At the r²SCAN level, Ti₄MnMoNi₂ in P4/mmm, tetragonal shows a formation energy of -0.3 eV/atom.
At the rev-vdW-DF2 level, HfRhAl in Pnma, orthorhombic (remark: doubtful: it includes the strain energy of another functional's geometry) shows a formation energy of -0.9 eV/atom.
According to PET-MAD-S 1.6+D3(BJ) (machine-learned potential), Li₄HF₃ in Pm3̄m, cubic has a formation energy of -2.6 eV/atom.
According to PET-OMat-S (machine-learned potential), CoCuAgAl₃ in I4/mmm, tetragonal has a formation energy of -0.3 eV/atom.
At the r2SCAN+rVV10 level, LiCdAsS₄ in I4̄, tetragonal shows a formation energy of -0.6 eV/atom.
At the r²SCAN level, V5Pb in Cmmm shows a formation energy of 0.1 eV/atom.
At the r²SCAN level, La3YGe2C in Immm shows a formation energy of -0.7 eV/atom.
At the LDA level, TaMo2C2 in P4/mbm (remark: doubtful: it includes the strain energy of another functional's geometry) shows a formation energy of 0.1 eV/atom.
According to MS2, CrB-type ScSi in Cmcm, orthorhombic has a formation energy of -0.8 eV/atom.
At the PBEsol level, CaP4 in P21/c shows a formation energy of -0.5 eV/atom.
At the HSE06 level, MgHf2C in R-3m shows a formation energy of -0.6 eV/atom.
At the MACE-MPA-0+D3(BJ) (machine-learned potential) level, Bi3Se3O2 in I4/mmm shows a formation energy of -0.9 eV/atom.
According to r²SCAN, Hf₂AuAg₃ in P4mm, tetragonal has a formation energy of -0.1 eV/atom.
At the r²SCAN level, Rb₂Rh(CO₃)₂ in C2/m, monoclinic shows a formation energy of -1.5 eV/atom.
According to r2SCAN+rVV10, Pb₂CdO₂ICl in Cm, monoclinic has a formation energy of -1.3 eV/atom.
According to r2SCANh, BaErAgS₃ in C2/m, monoclinic has a formation energy of -1.9 eV/atom.
According to HSEsol, A15 Nb₃Al has a formation energy of -0.2 eV/atom. Measurements on it find a formation enthalpy of -77 kJ/mol (powder, 298 K, Knudsen effusion vapour pressure).
At the r2SCAN+rVV10 level, w-BN shows a formation energy of -1.4 eV/atom. In experiments on it, the formation enthalpy is -263.2 kJ/mol (powder, 298.15 K, fluorine bomb calorimetry).
At the r²SCAN level, CePdIn₅ in P4/mmm, tetragonal shows a formation energy of -0.6 eV/atom.
According to HSE06, Ta₃Mo in Immm, orthorhombic (remark: doubtful: it includes the strain energy of another functional's geometry) has a formation energy of -0.1 eV/atom.
At the LDA level, ZrIrRhNi in Pmmm, orthorhombic shows a formation energy of -0.6 eV/atom.
At the r²SCAN level, Ca₃MgTe₄ in Pm3̄m, cubic shows a formation energy of -1.7 eV/atom.
According to LDA, ordered NbZr₀.₅Ti₀.₅Si₂ in Pm, monoclinic (remark: doubtful: it includes the strain energy of another functional's geometry) has a formation energy of -0.8 eV/atom.
At the PBEsol level, B₇P₄Sb₃ in R3m, rhombohedral shows a formation energy of 0.1 eV/atom.